Formula & Symmetry & System & Theory & Remark & Result & observed \\
\hline
ordered AgGa0.5Al0.5Se2 & I-4, tetragonal & vacant Se site & r²SCAN+rVV10 with HSE06 band edges & - & transition level (2+/0) above Ev 0.40 eV; transition level (2+/0) below Ec 1.48 eV; acceptor level (0/-) above Ev 1.47 eV; acceptor level (0/-) below Ec 0.41 eV & - \\
BiLaCaTe & R3m, rhombohedral & - & r²SCAN+rVV10 & - & average QTAIM atomic volume of Ca 15.4 Å^3; average QTAIM atomic volume of La 24.5 Å^3; average QTAIM atomic volume of Bi 49.8 Å^3; average QTAIM atomic volume of Te 48.5 Å^3 & - \\
CuPdY & P-6m2, hexagonal & - & r2SCAN meta-GGA & - & bare conduction-electron plasma energy Ep 5.03 eV; smallest principal value of unscreened ħω_p 4.11 eV; lowest bulk plasmon energy 10.12 eV; solar absorptance αs (opaque) 40 %; visible light transmittance of a 10 nm film 28 %; width of the hyperbolic frequency range 0.00 eV & - \\
IrNb2Ti3 & Cmmm, orthorhombic & - & r2SCAN meta-GGA & - & formation energy from the elements -0.4 eV/atom & - \\
B2P2H7F3 & P1, triclinic & - & r²SCAN+rVV10 & - & modulus of elasticity in shear 5 GPa; modulus of elasticity in tension 12 GPa & - \\
Al3Ni2CoRu2 & R3m, rhombohedral & +1% strain applied along the [1-100] axis & PBEsol+DMFT & - & largest persistent d-electron local moment in the paramagnet 1.671 μ_B; largest instantaneous d-shell magnetic moment 1.920 μ_B & - \\
BiIn2Te & I41/amd, tetragonal & - & r²SCAN+rVV10 & - & compression modulus 51 GPa & - \\
AgSmAs2 & Pnma, orthorhombic & - & r2SCAN meta-GGA & metallic, and in good metals electrons carry most of the heat & ratio of bulk modulus to shear modulus 1.74; speed of longitudinal sound waves 4.29 km/s; shear-wave speed cs 2.44 km/s; Debye-averaged speed of sound 2.72 km/s; characteristic Debye temperature Θ 292 K; amorphous limit of the lattice thermal conductivity 0.66 W/(m K) & - \\
La2Fe2I & P63/mmc & - & r²SCAN+rVV10 & - & logarithmic volume derivative of the magnetic moment 1.08; bulk modulus (K) 50.0 GPa & - \\
LiMgPdF6 & P42nm & - & r2SCAN meta-GGA & - & formation energy from the elements -2.6 eV/atom & - \\
ordered In0.5Al0.5N & Pmc21, orthorhombic & interstitial N & HSE06 hybrid DFT & - & double donor level (2+/+) above Ev 0.54 eV; double donor level (2+/+) below Ec 1.96 eV; donor level (+/0) above Ev 1.79 eV; donor level (+/0) below Ec 0.72 eV; acceptor level (0/-) above Ev 2.42 eV; acceptor level (0/-) below Ec 0.09 eV & - \\
Rh2Sm2Li & Immm, orthorhombic & - & the Hubbard-I limit (on PBEsol, with multiplets scaled to measurement) & - & position of the empty 4f level relative to EF 1.33 eV; lanthanide valence in the Hubbard-I approximation 3 & - \\
defect chalcopyrite CdAl2S4 & I-4 & - & HSE06 hybrid DFT & - & theoretical direct gap Eg^dir 4.01 eV & optical gap = 3.94 eV (assuming a direct transition, at 85 K, from optical transmittance and reflectance, on a single crystal) \\
AuK3Ge4 & Pmmn, orthorhombic & hole transport & r²SCAN with spin–orbit coupling & The undoped crystal's own electrons and holes change the coefficient by 10 μV/K or more up to 10¹⁸ per cm³ at 900 K, and the second set's often at heavier doping and lower temperature too. Those values hang on the gap, and on giving electrons and holes the same relaxation time. r2SCAN usually makes a gap too narrow. HSE06 gives these bands a gap of 1.13 eV & S (600 K, doping 1e+18 cm⁻³) 652 μV/K; S (600 K, doping 1e+19 cm⁻³) 455 μV/K; S (600 K, doping 1e+20 cm⁻³) 258 μV/K; S (600 K, doping 1e+21 cm⁻³) 104 μV/K & - \\
AlYSr2Te5 & Cmc21, orthorhombic & Si replacing Al, in the growth regime where the defect forms most readily & r²SCAN+rVV10 with HSE06 band edges & - & defect formation energy at the valence band maximum (q = +1) -0.29 eV & - \\
ordered BaSb1.5As0.5 & Pm, monoclinic & - & r²SCAN+rVV10 & - & mean atomic volume 34 Å³ per atom & - \\
V2Cu2O7 & P-1, triclinic & - & r2SCAN meta-GGA & - & 45 component of the elastic stiffness tensor in Voigt notation -2.6 GPa; 46 component of the elastic stiffness tensor in Voigt notation -2.3 GPa; 56 component of the elastic stiffness tensor in Voigt notation -2.7 GPa & - \\
In5Zn & P-6m2, hexagonal & - & r2SCAN meta-GGA & - & mean atomic volume 25 Å³ per atom & - \\
Cu2Ag3F7 & I4/mmm, tetragonal & - & r²SCAN+U & - & magnetization M 0.0 Bohr magnetons per atom & - \\
FrBa2Ni2F9 & R3m & - & HSE06 hybrid DFT & - & theoretical band gap 6.3 eV & - \\
C5H6O6U & P21/c, monoclinic & - & r²SCAN+rVV10 & - & ratio of bulk modulus to shear modulus 2.11; speed of longitudinal sound waves 3.10 km/s; shear-wave speed cs 1.67 km/s; Debye-averaged speed of sound 1.87 km/s; characteristic Debye temperature Θ 254 K; amorphous limit of the lattice thermal conductivity 0.75 W/(m K) & - \\
ScSb2 & Pnma, orthorhombic & - & r2SCAN meta-GGA & - & 44 component of the elastic stiffness tensor in Voigt notation 39.6 GPa; 55 component of the elastic stiffness tensor in Voigt notation 26.7 GPa; 66 component of the elastic stiffness tensor in Voigt notation 48.3 GPa & - \\
Ti3PbO7 & P21/m, monoclinic & - & r2SCAN meta-GGA & - & r2SCAN high-frequency relative permittivity 5.94 & - \\
CrMgY2O6 & P-1, triclinic & - & r²SCAN+U & - & mean Cr spin moment together with the spin it induces in its surroundings 2 μ_B & - \\